Ba3GeS5 [Pnma] by LAK => volume per atom 28.9 Å³/atom [observed: volume = 27.49 Å³/atom (296 K, diffraction)]
Pd5ZnP [P4/mmm] by PBEsol => lowest q = 0 optical phonon frequency ν_opt (minus sign if imaginary) 83.45 cm⁻¹
LiZnPO4 [Pna2_1] by r2SCAN => mean onsite force constant of the lithium atoms 72 N/m, mean onsite force constant of the zinc atoms 188 N/m, mean onsite force constant of the phosphorus atoms 1025 N/m, mean onsite force constant of the oxygen atoms 349 N/m
4H-SiC, point defect Ru_i by HSE06 => zero-phonon line energy E_ZPL for capture of a hole by the defect with charge +1 2.13 eV, lattice relaxation energy for hole capture by the +1 charge state 0.33 eV, mean energy of the phonons coupled to hole capture by a centre of charge +1 94 meV, lower-bound estimate of the Huang–Rhys parameter S for hole trapping in charge state +1 3.5, classical activation energy for non-radiative capture of a hole by the defect with charge +1 2.42 eV, photoluminescence peak energy for radiative recombination of a valence-band hole with the defect in charge state +1 1.80 eV
YRh2Sn [I4/mmm], In substituting for Sn, 1 in 8 by LDA (VWN) => N(E) within ~0.4 eV of E_F 0.455 states/eV per atom
VPO4 [Pnma] by r2SCAN+U => effective mass of holes in the b direction 3.3 mₑ, hole effective mass along [001] 4.2 mₑ, hole mass along the a-axis 27 mₑ
MgAl3SiO6(BO3) [Pnma] by r2SCAN => 3p-projected electron count per Al site in the occupied bands 0.7, centroid of the occupied Al 3p PDOS (E_VBM = 0) -3.98 eV, 3p-projected electron count per Si site in the occupied bands 0.9, centroid of the occupied Si 3p PDOS (E_VBM = 0) -4.13 eV, 2p-projected electron count per B site in the occupied bands 1.1, centroid of the occupied B 2p PDOS (E_VBM = 0) -4.91 eV
CaO2 [C2/c] by HSE06 => calculated direct band gap 5.88 eV
C17H19NO2 [P2_1] by HSE06 => calculated direct band gap 3.80 eV, calculated SOC-corrected band gap 3.78 eV
Mg0.625Zn0.375SiP2 [I-42d], random-alloy phase by HSE06 => energy gap E_g from the VBM to the CB valley at k ≈ (0.1, 0, 1) 2.33 eV
amorphous Sb57S43 by r2SCAN+rVV10 (remark: a learned potential made the glass) => gravimetric density 4.779 g/cc, Young's modulus E 24.163 GPa, average coordination number Z 2.650, average bond length 2.640 Å, formation energy per atom -0.093 eV per atom
WPd3 [Pmmn] by r2SCAN => imaginary part of the interband dielectric function at 0.5 eV 28, imaginary part of the interband dielectric function at 0.75 eV 26, imaginary part of the interband dielectric function at 1 eV 28, imaginary part of the interband dielectric function at 1.25 eV 43, imaginary part of the interband dielectric function at 1.5 eV 48, imaginary part of the interband dielectric function at 2 eV 32
MgZnO2 [R-3m], point defect V_Mg by r2SCAN with HSE06 band edges => unpaired-spin count for q = -1 1, unpaired-spin count for q = -2 0.00
Nb4GaC2 (001) surface [Cmcm] by PBEsol => surface energy per unit area 2.49 J/m^2
La4Rh2Pd [I-42d] by r2SCAN => lightness in the CIE L*a*b* color space 77, a* coordinate in CIELAB color space -1, b* 2, C*_ab 2
K3SbSe3 (110) surface [P2_13], K termination above Se and 2 Se by r2SCAN+rVV10 => shift of the outer K atoms toward the vacuum, relative to the slab midplane 1.12 Å